AgPd2Y [P4/mmm, no. 123] by DFT-r2SCAN → mean Bader basin volume V_Bader of Y 13.6 Å³, mean Bader basin volume V_Bader of Pd 19.8 Å³, mean Bader basin volume V_Bader of Ag 18.4 Å³
CaY3Pt4 [Pm] by DFT-r2SCAN → ΔEf -1.3 eV per atom
Al4Ga2Ba [Cmmm, no. 65] by DFT-r2SCAN (remark: metallic, and in good metals electrons carry most of the heat) → ratio of bulk to shear moduli (K/G) 1.38, longitudinal wave speed cL 4.83 km/s, transverse sound velocity 2.93 km/s, average acoustic velocity 3.24 km/s, characteristic Debye temperature Θ 349 K, minimal lattice thermal conductivity (k_min) 0.78 W/(m K)
AuIn4Sb [R-3m], (11-20) surface, 6.9 Å film by r2SCAN+SOC → calculated band gap 0.0 eV
IrRhTiSc [F-43m, no. 216] by DFT-r2SCAN → real part ε1 of the complex permittivity for 633 nm light -0.12, imaginary part of the dielectric function at 633 nm 15
Hg2CdO6Se [P-1, no. 2] by DFT-r2SCAN → volume per atom 16 Å³ per atom [measured: volume 15.30 Å³/atom (diffraction)]
tetradymite-type Bi2Te2Se by rev-vdW-DF2 → volume per atom 33 Å³ per atom
K2NaGdCl6 [Fm-3m] by r2SCAN+rVV10 → calculated minimum direct energy gap 4.48 eV
Cu2NiCo [R3m, no. 160] by DFT-r2SCAN → L* 85, a* 1, CIELAB b* 4, CIELAB chroma C* 5
Ga2Pt9Nb [P4/mmm, no. 123] by DFT-r2SCAN → electronic density of states N(EF) with SO coupling 0.40 per eV per atom
RbNiRhCl6 [P312] by r2SCAN+U+rVV10 → 4p-projected electron count per Rb site in the occupied bands 6.0, DOS-weighted average of E − E_VBM over occupied Rb 4p states -9.56 eV, 3d-projected electron count per Ni site in the occupied bands 8.3, DOS-weighted average of E − E_VBM over occupied Ni 3d states -3.47 eV, 4d-projected electron count per Rh site in the occupied bands 7.6, DOS-weighted average of E − E_VBM over occupied Rh 4d states -1.98 eV
C14 Al2Hf by r2SCAN with spin–orbit coupling (remark: The undoped crystal's own electrons and holes change the coefficient by 10 μV/K or more up to 10²¹ per cm³ at 300 K, up to 10²¹ at 600 K and up to 10²¹ at 900 K, and the second set's often at heavier doping and lower temperature too. Those values, of which some even have their sign reversed, hang on the overlap, and on giving electrons and holes the same relaxation time. HSE06 gives these bands no gap) → S_undoped(300 K) with DOS scattering -26 uV/K, S_undoped(600 K) with DOS scattering -38 uV/K, S_undoped(900 K) with DOS scattering -38 uV/K
Ga8RhSc2 [Cmmm, no. 65], substitutional hafnium on the scandium site, 1 in 6 by DFT-r2SCAN → DOS within ~0.4 eV of EF 0.301 states/eV per atom
Ni2NdGe2 [I4/mmm, no. 139] by DFT-r2SCAN → linear strain along a (%) per 1% increase in volume 0.31, percent change in lattice parameter c per 1% change in volume 0.37
CrAlIn2O6 [R3, no. 146], at 300 K by r2SCAN+U → κ_lat (a axis) 13 W/(m K), κL along b 13 W/(m K), lattice thermal conductivity κl in the c direction 13 W/(m K)
MoO2(100) (P42/mnm)/RuAs2(010) (Pnnm) interface by r2SCAN+rVV10 → minimum atom–atom distance between film and substrate 1.80 Å, interfacial dipole shift 1.43 eV
Co3AgAl3 [I4mm], on the lattice of Co3AgCu3 by DFT-r2SCAN → DOS within ~0.2 eV of EF 0.514 states/eV per atom, spin polarisation near the Fermi level -45.01 %, largest local magnetic moment (spin contribution) 1.924 μB
VZrGe [I4/mmm, no. 139] by DFT-r2SCAN → volume per atom 17 Å³ per atom
Sn5Fe5Zr4Er [R3m, no. 160] by DFT-PBE → ΔEf -0.2 eV per atom
SnGeSiN4 [Imma, no. 74] by DFT-r2SCAN → calculated band gap 1.4 eV
amorphous SiNO (atomic ratio Si:N:O = 36.4:18.2:45.5), substitutional chlorine on the oxygen site, mean over sites by DFT-HSE06 (remark: this method missed its lab check in oxides; a learned potential made the glass; HSE06 spreads holes too much in silica; only 1 of 6 sites gave a value) → vertical charge transition level above the VBM, charge 0 to +1 0.83 eV, vertical charge transition level below the CBM, charge 0 to +1 5.12 eV, vertical charge transition level above the VBM, charge 0 to -1 5.98 eV, vertical charge transition level below the CBM, charge 0 to -1 -0.04 eV, vertical charge transition level above the VBM, charge -1 to 0 0.91 eV, vertical charge transition level below the CBM, charge -1 to 0 5.04 eV
CuPt-ordered Ga0.5Al0.5As, p-type conduction by HSE06 with spin–orbit coupling → 600 K Seebeck coefficient when doped to 1e+18 carriers per cubic centimeter 570 uV/K, 600 K Seebeck coefficient when doped to 1e+19 carriers per cubic centimeter 374 uV/K, 600 K Seebeck coefficient when doped to 1e+20 carriers per cubic centimeter 196 uV/K, 600 K Seebeck coefficient when doped to 1e+21 carriers per cubic centimeter 81 uV/K
alpha-KYW by DFT-r2SCAN → 2p-projected electron count per O site in the occupied bands 4.8, DOS-weighted average of E − E_VBM over occupied O 2p states -2.01 eV
NpIn2PbBr8 [P2/m, no. 10] by r2SCAN+rVV10 → effective hole mass along a direction tilted 18° from the normal to the a–b plane 0.72 m_0, hole mass along the b-axis 1.6 m_0, valence-band hole effective mass at an angle of 18° to a 2.3 m_0
AgMg3C4O12 [C2, no. 5] by DFT-HSE06 → ε∞ 3.76, index of refraction 1.94, birefringence magnitude 0.503, reflectance in the transparent region below the gap 0.102, αel 23.1 Å³ per formula unit
Hg3ZnS4 [P-43m], Fe on Zn's site, in the growth that favours it most by r2SCAN+rVV10 with HSE06 band edges → formation energy (EF = Eg/2) -0.13 eV
MgH6Cu3O6Cl2 [P-3m1, no. 164], substitutional phosphorus on the oxygen site, 1 in 18 by DFT-PBEsol (remark: doubtful) → substitution energy E_sub 3.9 eV
SrCeAs2O8 [I-4, no. 82] by DFT-r2SCAN → 4p-projected electron count per As site in the occupied bands 1.1, DOS-weighted average of E − E_VBM over occupied As 4p states -4.41 eV, 2p-projected electron count per O site in the occupied bands 4.9, DOS-weighted average of E − E_VBM over occupied O 2p states -1.99 eV
URb2O2F4 [C2/m, no. 12] by DFT-r2SCAN → hole effective mass at 10° from the normal to the bc plane 11 m_0, hole mass along the b-axis 33 m_0
GaNbNi2 [P63/mmc, no. 194] by DFT-r2SCAN → optical reflectivity R at 450 nm 55 %, optical reflectivity R at 550 nm 60 %, optical reflectivity R at 633 nm 58 %, optical reflectivity R at 650 nm 57 %
layered LCO by revPBE+D3 → frequency of the highest optical mode at Γ with LO–TO splitting 642 1/cm
W2Mo5 [R-3m] by DFT-r2SCAN → real part ε1 of the complex permittivity for 633 nm light 2.9, imaginary part of the dielectric function at 633 nm 30